Computed values

tetragonal CaSnP₂ [I-42d, tetragonal]
functional: LDA
formation energy: -0.5 eV/atom

antiperovskite Ca₃GeN, (110) surface, terminated by a half layer of Ca over CaGeN
functional: r2SCAN
surface energy: 0.9 J/m2

tetragonal LaZrGe [I4/mmm, tetragonal]
functional: r2SCAN
absorption of a small sphere in water (400 to 700 nm): 15 μm²/μm³
absorption of a small sphere in water (700 to 1350 nm): 5.8 μm²/μm³

triclinic C₉H₆EuN₃O₇ [P-1, triclinic]
functional: r²SCAN+rVV10
nearest neighbours (Eu–O): 2.38 Å

rhombohedral La₂SnTe [R-3m, rhombohedral], (10-17) surface
functional: r2SCAN
surface energy: 0.7 J/m2

orthorhombic hafnium oxide (HfO₂) [Pca2₁, orthorhombic], zirconium–titanium complex (ZrHf–TiHf)
functional: PBE0
binding energy (positive if they attract) (Ti_Hf(+1) + Zr_Hf(0) → Ti_Hf–Zr_Hf(+1)): 0.03 eV
binding energy (positive if they attract) (Ti_Hf(0) + Zr_Hf(0) → Ti_Hf–Zr_Hf(0)): 0.01 eV
binding energy (positive if they attract) (Ti_Hf(-1) + Zr_Hf(0) → Ti_Hf–Zr_Hf(-1)): 0.02 eV
binding energy (positive if they attract) (Ti_Hf(-2) + Zr_Hf(0) → Ti_Hf–Zr_Hf(-2)): 0.05 eV

tetragonal LaAg₃Al [I4mm, tetragonal]
functional: r2SCAN
volume: 22 Å³/atom

orthorhombic PtHg₃ [Cmmm, orthorhombic]
functional: r2SCAN
volume: 23 Å³/atom

K3Cr4O12(PO4) [Cc]
functional: r2SCAN
mean Bader charge (K): 0.91 e
mean Bader charge (Cr): 2.18 e
mean Bader charge (P): 3.92 e
mean Bader charge (O): -0.96 e

monoclinic Sc₂Br₃ [C2/m, monoclinic]
functional: r²SCAN+rVV10
density: 3.94 g/cm³
energy above competing phases: -18 meV/atom
cohesive energy: 4.20 eV/atom

orthorhombic Y₆RhTe₂ [Pnma, orthorhombic]
functional: r²SCAN+rVV10
states at the Fermi level: 0.53 per eV per atom

hexagonal Ta₄SnC₂As [P-6m2, hexagonal], +2.4% (0001) biaxial strain
functional: HSE12s
volume: 15 Å³/atom

IrRh2Zn [I4/mmm]
functional: PBEsol
elastic Debye temperature: 402.9 K

orthorhombic Au₅Zn₄ [Immm, orthorhombic]
functional: r2SCAN
plasma frequency: 7.76 eV
rms Fermi velocity: 12.2 ×10⁵ m/s
resistivity times mean free path: 10.3 ×10⁻¹⁶ Ω m²
lowest plasma frequency: 7.42 eV
highest plasma frequency: 8.09 eV
resistivity times mean free path along best axis: 9.44 ×10⁻¹⁶ Ω m²

triclinic CrO(PO₄) [P-1, triclinic]
functional: r²SCAN+U
magnetic moment: 0.0 μB/atom

rhombohedral TaW₂Se₄S₂ [R3m, rhombohedral]
functional: r²SCAN+rVV10
log moment slope with log volume: 0.86
hydrostatic bulk modulus: 40.9 GPa

tetragonal HfSiO₄(101) deposited on cubic GaAs(110)
functional: r²SCAN+rVV10
work of separation: 0.512 J/m²
shortest distance across: 2.00 Å
interface dipole: -0.311 eV

La4CuGa3 [P4/mmm]
functional: r2SCAN
reflectance (450 nm): 60 %
reflectance (550 nm): 66 %
reflectance (633 nm): 60 %
reflectance (650 nm): 60 %

RuAl [P4/mmm]
functional: RPA@r²SCAN
formation energy: -0.6 eV/atom
experiment: RuAl (Pm-3m): formation enthalpy -120 kJ/mol

rhombohedral Tl₂ZnSnF₆ [R-3, rhombohedral]
functional: r2SCAN
volume: 17 Å³/atom

tetragonal CaSiP₂ [P4₁2₁2, tetragonal], gap: HSE06, wavelength: 589, thickness: 500
functional: r²SCAN with independent particles and HSE06's gap
spread of the onset of absorption between polarisations: 0.11 eV
absorption coefficient at 589 nm: 0.26 per μm
limiting solar efficiency of a film 500 nm thick: 13.2 %
electronic permittivity by independent particles: 8.53

bismuthinite (Bi2S3) [Pnma]
functional: DD-RSH-CAM+SOC
calculated band gap: 1.5 eV
experiment: band gap 1.3 eV (orthorhombic)

orthorhombic Sc₂Al₃ [Fdd2, orthorhombic]
functional: r2SCAN
resistivity times mean free path along worst axis: 23.6 ×10⁻¹⁶ Ω m²

triclinic Fe₄SnSe₉ [P-1, triclinic]
functional: r²SCAN+rVV10
shear modulus: 61 GPa
Young's modulus: 148 GPa

rhombohedral HgCdO₂ [R-3m, rhombohedral]
functional: r2SCAN
energy above hull: 0.0 meV/atom
cohesive energy: 2.66 eV/atom
density: 8.72 g/cm³
formation energy with spin-orbit coupling: -0.864 eV/atom

Ge0.738Ti0.262O2 [P42/mnm], random alloy
functional: r2SCAN
volume: 10 Å³/atom

rhombohedral RaAl₂As₂O₇ [R32, rhombohedral]
functional: r2SCAN
electrons per atom (filled shells, Al 3p): 0.7
band centre from the valence band top (filled shells, Al 3p): -3.48 eV
electrons per atom (filled shells, As 4s): 1.3
band centre from the valence band top (filled shells, As 4s): -6.46 eV
electrons per atom (filled shells, As 4p): 1.7
band centre from the valence band top (filled shells, As 4p): -3.45 eV

cubic Sr₂HfPtO₆ [Fm-3m, cubic], P = 2.5 GPa
functional: DD-RSH-CAM
calculated band gap: 4.9 eV

trigonal cadmium sulfide (CdS) [P3m1, trigonal]
functional: PBEsol
remark: without LO-TO splitting
highest zone-center phonon: 297 cm-1
experiment: CdS (F-43m): highest zone-centre phonon 246 cm⁻¹ (film, 4.1 nm, 100 K, in situ resonant Raman)

AcGaTiO5 [C2/c]
functional: HSE06
calculated least direct gap: 4.54 eV
calculated band gap with spin-orbit coupling: 4.47 eV
calculated least direct gap with spin-orbit coupling: 4.49 eV

rhombohedral GeSb₂Se₅ [R-3m, rhombohedral]
functional: r²SCAN+rVV10
calculated band gap: 0.0 eV

hexagonal Fe₆BP₂ [P-62m, hexagonal]
functional: r2SCAN
magnetic moment: 1.4 μB/atom